Q: What does DFT-PBEsol give for AgPtSc2 (Fm-3m)?
A: The magnetic moment is 0.00 μ_B/atom.

Q: What does HSE06@PBE give for PtHfSi (F-43m) ((001) in-plane biaxial strain of +2.4%)?
A: The calculated minimum direct band gap is 2.520 eV.

Q: What does DFT-HSE06 give for BaAgSF (P4/nmm)?
A: The V/N is 21.2 Å^3/atom.

Task: estimate the rSCAN result for anti-CdI2-type Ta2C (6 GPa).
Answer: calculated band gap Eg 0.00 eV
As measured, Ta2C (P-3m1) at ambient pressure has a band gap of 0 eV (a metal, no gap).

Task: estimate the SevenNet-0+D3(BJ) (machine-learned potential) result for In2SeS (R3m).
Answer: frequency of the lowest Γ-point optical mode (negative values denote imaginary frequencies) 33.58 cm-1

Q: What does DFT-PBE give for Li (Im-3m) (body-centred cubic before optimization)?
A: The V/N is 20.3 Å^3/atom.
Experimentally, Li (Im-3m) has a volume of 21.61 Å³/atom (293 K, diffraction).

Task: estimate the Boltzmann equation in PET-OMAD, on a structure that the potential relaxed and DFT didn't result for RuSbS (P21/c) (temperature: 300).
Answer: MLIP-BTE fraction of phonon thermal conductivity arising from intermode tunneling at 300 K 0.0 %, fraction of the scattering of heat-carrying phonons arising from four-phonon (4ph) processes at 300 K in a Boltzmann transport calculation with a machine learning interatomic potential (MLIP) 2 % and phonon MFP at 50% of cumulative κL at 300 K from the Boltzmann transport equation with an MLIP 134.3 nm

Task: estimate the BLYP result for MgCN2 (R-3m) ((0001) in-plane biaxial strain of -1.2%).
Answer: calculated band gap Eg 3.73 eV